compound  space group  case  measured  theory  remark  result
NdTm3S6  No. 11  at 300 K  -  DFT (r2SCAN)  -  frequency at 50% cumulative lattice thermal conductivity 44 cm-1; frequency at 90% cumulative lattice thermal conductivity 101 cm-1
Sr2InNbO6  P21/c  La on Sr's site, in the growth that favours it most  -  r²SCAN with HSE06 band edges  further charges may be stable  E_f(q = +1, EF = E_VBM) -3.43 eV; E_f(q = 0, EF = E_VBM) 0.96 eV
CuGa2O3(OH)  No. 14  -  -  r²SCAN+D4  -  V/N 9.7 Å³/atom
K2LiAlP2  No. 72  Mg substitutional on Li (MgLi)  -  r²SCAN with HSE06 band edges  further charges may be stable  (+/0) defect level above the top of the valence band 2.56 eV; donor ionization energy (+/0) 0.08 eV
V8Al7  P42/mnm  -  -  DFT (r2SCAN)  -  mean Bader atomic volume of vanadium 13.6 Å^3; mean Bader atomic volume of aluminum 15.3 Å^3
BaTaO3  Pm-3m  -  -  DFT (r2SCAN)  -  theoretical E_gap 0.00 eV
Zn3Sn5  No. 47  -  -  DFT (r2SCAN)  -  mass density 7.098 g/cm³; average nearest-neighbour interatomic distance 2.906 angstrom; a-axis lattice constant 4.143 angstrom; b lattice parameter 5.331 angstrom; c 8.364 angstrom; Zn-site bond length averaged over the 12 nearest neighbours 3.220 angstrom
Ta5Ge3 (001) surface  No. 140  TaGe2 termination above 2 Ta  -  DFT (r2SCAN)  -  electron work function 4.71 eV
Ti5Ga2Te2  Cmce  -  -  DFT (r2SCAN)  -  shortest Ga–Ga distance 2.56 angstrom; Ti–Ga nearest-neighbor distance 2.63 angstrom; Ti–Te nearest-neighbor distance 2.80 angstrom
TeCl4  C2/c  -  volume 29.59 Å³/atom (173 K, diffraction)  r²SCANh  -  V/N 32.2 Å³/atom
ordered Mg0.25Cd0.25Zn0.5Te  No. 121  holes  -  r²SCAN + SOC  -  maximum S²σ/τ at 300 K 6.3 ×10¹⁰ W/(m K² s); maximum S²σ/τ at 600 K 18 ×10¹⁰ W/(m K² s); maximum S²σ/τ at 900 K 35 ×10¹⁰ W/(m K² s)
Sc3Pd2Al3  No. 189  -  -  DFT (r2SCAN)  -  Bader partial charge averaged over Sc sites 1.54 e; Bader partial charge averaged over Pd sites -1.89 e; Bader partial charge averaged over Al sites -0.28 e
NiPdPtIn  F-43m  -  -  DFT (r2SCAN)  -  mean atomic spin moment of nickel including its induced spin density 0.67 Bohr magnetons
Ca2SnPbAsP  P4mm  1 + 1 superlattice  -  mBEEF  -  mean density of states in a window of roughly ±0.4 eV centred on EF 0.220 states/eV per atom
MgAu5Ga  No. 123  -  -  DFT (r2SCAN)  -  rigidity modulus 23.9 GPa; E-modulus 67.4 GPa; Poisson's ratio ν 0.41; mass density 14.3 g/cm³; bulk modulus B 121 GPa; universal elastic anisotropy (AU) 0.49
BaAgZn2  No. 59  -  -  DFT (r2SCAN)  -  Bader partial charge averaged over Ba sites 1.18 e; Bader partial charge averaged over Ag sites -0.73 e; Bader partial charge averaged over Zn sites -0.23 e